DFT results

Crystal; Symmetry; System; Method; Remark; Result; lab value
ZrSiS; P4/nmm; -; HSEsol; the same as without the splitting, since it is a metal in HSEsol; highest Γ phonon frequency (with NAC) 355 cm⁻¹; -
europium lutetium fluoride (EuLu2F8); C2/m; -; HSE06 hybrid DFT; -; calculated minimum direct band gap 4.00 eV; -
CHF2KO4S2; P21/c; -; r2SCAN+rVV10 shifted to the HSE06 gap; -; "n(0) 1.60; electronic contribution to the dielectric constant 2.54; n(589 nm) 1.61; birefringence in the long-wavelength limit 0.125; Δn at 589 nm 0.138; constringence 55"; -
Sc-Pd-Pt-Ag compound Sc4Pd2PtAg; R-3m; -; r2SCAN meta-GGA; -; "4d orbital population per Ag atom (occupied states) 9.7; Ag 4d-band center vs. E_F (occupied states) -5.61 eV"; -
palladium silicide (Pd2Si); Fm-3m; -; WC; -; atomic volume 15 Å³ per atom; Pd2Si (P-62m): volume 13.94 Å³/atom (diffraction)
strontium magnesium gold silicide (SrMgAu2Si2); P-3m1; -; r2SCAN meta-GGA; -; electronic density of states at the Fermi level N(E_F) 0.35 per eV per atom; -
Y-Al compound Y6Al7; R-3m; -; r2SCAN meta-GGA; -; magnetization M 0.1 μ_B/atom; -
Ruddlesden-Popper barium orthostannate; I4/mmm; Ba 3d core level, reference: barium, in space group 229; r2SCAN meta-GGA; -; "binding energy below the valence band edge 777.96 eV; core-level shift -2.54 eV; ΔBE (initial-state contribution) -4.37 eV; final-state relaxation component of ΔBE 1.83 eV"; -
ZrHfSe2Te2; P2/m; -; optB86b-vdW; -; heat of formation -1.1 eV per atom; -
H0.5N0.18Si0.17C0.15 glass (density 1.943 g/cm³); -; -; r2SCAN+rVV10; "a learned potential made the glass; this method failed its lab check; its conductivities tend to be low"; "κ_AF at 100 K 0.366 W/(m·K); κ_AF at 150 K 0.527 W/(m·K); κ_AF at 200 K 0.639 W/(m·K); κ_AF at 250 K 0.721 W/(m·K); κ_AF at 400 K 0.865 W/(m·K); κ_AF at 500 K 0.915 W/(m·K)"; -
gadolinium pyrogermanate (Gd2Ge2O7); P4_12_12; -; r2SCAN meta-GGA; -; "m* of holes parallel to the (001) plane 6.8 m0; m_h* along c 15 m0"; -
La-Pt compound La5Pt; Cm; -; r2SCAN meta-GGA; -; "D(E_F) with spin-orbit interaction 0.94 per eV per atom; atomization energy per atom with SOC 4.45 eV per atom"; -
K3VO3S; P2_1/m; native S interstitial (S_i), in the growth regime where the defect forms most readily; r2SCAN with HSE06 band edges; -; "defect formation energy at the valence band maximum (q = -1) 4.94 eV; defect formation energy at the valence band maximum (q = -2) 8.64 eV"; -
barium neptunium oxide (BaNpO4); Pbcm; -; HSE06 hybrid DFT; -; "calculated minimum direct band gap 3.87 eV; mass density 7.67 g/cm3; ΔE vs. competing phases -64 meV atom⁻¹"; -
P63/mmc Ti(0001) on Pn-3m Cu2O(111); -; -; r2SCAN+rVV10 with HSE06 band edges; this method failed a lab check: a barrier's change between two metals on one substrate; "electron barrier height 0.66 eV; hole barrier height 1.29 eV"; -
BaSr(SeO3)2; R-3; hole carriers; r2SCAN+SOC; -; "absolute Seebeck coefficient S(T = 300 K) at doping level N = 1e+18 cm⁻³ 639 μV K⁻¹; absolute Seebeck coefficient S(T = 300 K) at doping level N = 1e+19 cm⁻³ 441 μV K⁻¹; absolute Seebeck coefficient S(T = 300 K) at doping level N = 1e+20 cm⁻³ 246 μV K⁻¹; absolute Seebeck coefficient S(T = 300 K) at doping level N = 1e+21 cm⁻³ 83 μV K⁻¹"; -